Simulation summary

With r2SCAN, of the electrons alone, at long wavelengths, we obtain for RbAsF₆ (rubidium hexafluoroarsenate) (space group R3̄) a birefringence of 0.011 and a refractive index of 1.421.
With r2SCAN+rVV10, we obtain for Au4OF2 (space group I-42d) a net magnetic moment of 0.00 μB per atom.
Calculations on BaNiO₂ (space group I4̄2d) with r2SCAN+U yield a largest altermagnetic splitting of 0.20 eV, a mean altermagnetic splitting of 0.052 eV and a lead of the best altermagnetic order over the best other of 0.3 meV per magnetic atom.
Calculations on GaAl₂BN₄ (space group I4̄2m) with revTPSS yield a mean electron effective mass of 0.39 electron masses.
With PBEsol, we obtain for Ti (titanium) (space group P6/mmm) (at a pressure of 3 GPa) a bulk modulus of 130 GPa. Experimentally, Ti (P6/mmm) at ambient pressure has a bulk modulus of 111 GPa (polycrystal, resonant ultrasound).
With PET-OMat-S (machine-learned potential), we obtain for antifluorite lithium selenide (space group Fm3̄m) a volume of 18.0 Å³ per atom. In the lab, it shows a volume of 18.05 Å³/atom (diffraction).
Calculations on Na₂AlBS₄ (space group I4̄) with r2SCAN, of the electrons alone, at long wavelengths yield a birefringence of 0.020 and a refractive index of 2.069.
With PBE, we obtain for alpha-cesium monoantimonide (space group P2₁2₁2₁) a formation energy of -0.47 eV per atom.
Calculations on Pt (space group Fm-3m) (-2.4% uniaxial strain along [110]) with LDA yield a volume of 14.6 Å³ per atom. As measured, unstrained Pt (Fm-3m) has a volume of 15.08 Å³/atom (diffraction).
With GW (G0W0@LDA), we obtain for Li₃Sb (lithium antimonide) (space group Fm3̄m) a calculated smallest direct gap of 3.191 eV. Experiment gives Li3Sb (Fm-3m) a smallest direct gap of 3.1 eV (film, optical).
Calculations on Ti3VSn2 (space group P-6m2) with r²SCAN yield a volume of 18.1 Å³ per atom.
Calculations on BaO (barium oxide) (space group P6₃/mmc) with LDA yield an energy relative to the rocksalt structure of 50.72 meV/atom.
Calculations on Li₂MgHfF₈ (space group I4̄) (temperature: 300) with Boltzmann equation in PET-MAD, on a structure that the potential relaxed and DFT didn't yield a mean lattice thermal conductivity at 300 K by the Boltzmann equation in a learned potential of 2.03 W/(m K), a lattice thermal conductivity in its best direction at 300 K by the Boltzmann equation in a learned potential of 2.16 W/(m K), a lattice thermal conductivity in its worst direction at 300 K by the Boltzmann equation in a learned potential of 1.78 W/(m K), a ratio of the best direction's lattice thermal conductivity to the worst's at 300 K by the Boltzmann equation in a learned potential of 1.22, a mean lattice thermal conductivity with one isotope of each element at 300 K by the Boltzmann equation in a learned potential of 2.04 W/(m K) and a mean width of the phonons, as a share of their frequency, at 300 K by the Boltzmann equation in a learned potential of 6.1 %.
Calculations on TiBe₂H₂ (space group P6/mmm) with PBE yield a shear modulus of 106 GPa and a Young's modulus of 252 GPa.
Calculations on Na₂NiRhO₆ (space group C2/c) with r2SCAN+U yield a formation energy of -1.05 eV per atom.
Calculations on Ca₂Mg₄As₃P (space group P3m1) with r2SCAN+rVV10 yield a density of 3.18 g/cm³, an energy above competing phases of 3 meV/atom and a cohesive energy of 3.58 eV/atom.
Calculations on NaCl-type scandium bismuthide with r2SCAN+rVV10 yield a density of 7.88 g/cm³, a cohesive energy of 4.24 eV/atom and a states at Fermi level of 0.16 per eV per atom.
Calculations on TiCrSe₂ (space group P3̄m1) with LDA yield a density of states at the Fermi level of 0.908 states/eV per atom, a mean Fermi velocity of 2.770 10⁵ m/s, a spin polarisation near the Fermi level of -10.86 % and a largest spin moment on one atom of 2.814 μB.
With r²SCAN, we obtain for Li₂MgS₂ (space group Cm) a density of 2.05 g/cm³, an energy above competing phases of 48 meV/atom and a cohesive energy of 3.68 eV/atom.
Calculations on KLi₂BO₃ (space group Amm2) with r²SCAN yield a density of 1.81 g/cm³ and a cohesive energy of 4.92 eV/atom. In experiments on KLi2BO3 (Pnma), the density is 2.25 g/cm³ (single crystal, calculated from the measured cell, X-ray diffraction).
With a Pourbaix diagram (r2SCAN+rVV10, with tabulated energies of ions and oxides), we obtain for MnMoTeO₆ (space group P2₁2₁2) a largest share of its atoms other than O and H that dissolve or leave as gas at pH 0 from 1.23 to 1.8 V of 100 %, a volume of the solids with oxygen that it turns into where it is least stable at pH 0 from 1.23 to 1.8 V, over its own of 0.0 and a largest driving force to decompose in water at pH 0 from 1.23 to 1.8 V of 0.50 eV per atom.
Calculations on TiWN₂ (space group P6̄m2) with LDA yield a lowest optical phonon at the zone centre (negative if imaginary) of 231.7 cm⁻¹.
With PBE, we obtain for ordered Sc₀.₅In₀.₅N (space group P3m1) a volume of 15.2 Å³ per atom.
With r2SCAN+D4, we obtain for NbSiSeBr₇ (space group C2) a volume of 31.7 Å³ per atom.